scheelite-type SrMoO4: calculated and measured properties

### Grüneisen parameter at 300 K
| source | value | notes |
|---|---|---|
| r²SCAN | 1.224 | calculated |
| PET-OMAD-S (machine-learned potential) | 1.165 | calculated |
| first-order quasi-harmonic phonons in HSE06 (with r2SCAN's k-mesh correction) | 1.31 | calculated |
| r2SCAN, quasi-harmonic to first order | 1.2 | calculated |
| GGA-PBEsol | 1.218 | calculated |
| lab | 1.034 | Hill average from single-crystal elastic constants, ultrasonic pulse |
| lab | 0.995 | 298 K, Hill average from single-crystal elastic constants, ultrasonic pulse |

### Lattice constant c
| source | value | notes |
|---|---|---|
| LDA | 11.64 Å | calculated |
| revPBE | 12.4 Å | calculated |
| PBE+U | 12.17 Å | calculated |
| GGA-PBEsol | 11.9 Å | calculated |
| HSE | 12.06 Å | calculated |
| optB88-vdW | 12.04 Å | calculated |
| PBE0 | 12.04 Å | calculated |
| r2SCANh | 11.94 Å | calculated |
| LAK | 12.07 Å | calculated |
| r²SCAN | 11.98 Å | calculated |
| r2SCAN0 | 11.92 Å | calculated |
| vdW-DF3-opt2 | 11.97 Å | calculated |
| GGA-PBE | 12.19 Å | calculated |
| r2SCAN+rVV10 | 11.89 Å | calculated |
| lab | 11.94 Å | scheelite |
| lab | 11.964 Å | tetragonal |
| lab | 12.025 Å | - |
| lab | 12.023 Å | scheelite, 303 K, X-ray powder diffraction |

### Heat capacity at 300 K
| source | value | notes |
|---|---|---|
| r2SCAN, quasi-harmonic to first order, at constant pressure, with the electrons' part, if any | 115.8 J/(K mol SrMoO4) | calculated |
| first-order quasi-harmonic phonons in HSE06 (with r2SCAN's k-mesh correction) | 115.8 J/(K mol SrMoO4) | calculated |
| r²SCAN | 115.8 J/(K mol SrMoO4) | calculated |
| GGA-PBEsol | 116.7 J/(K mol SrMoO4) | calculated |
| PET-OMAD-S (machine-learned potential) | 117.2 J/(K mol SrMoO4) | calculated |
| lab | 116.7 J/(mol K) | heat capacity, 298.15 K, low-temperature calorimetry |
| lab | 27.982 cal/(mol K) | heat capacity, 298 K |
| lab | 117.1 J/(mol K) | heat capacity, 298 K |
| lab | 116.2 J/(mol K) | heat capacity, 300 K |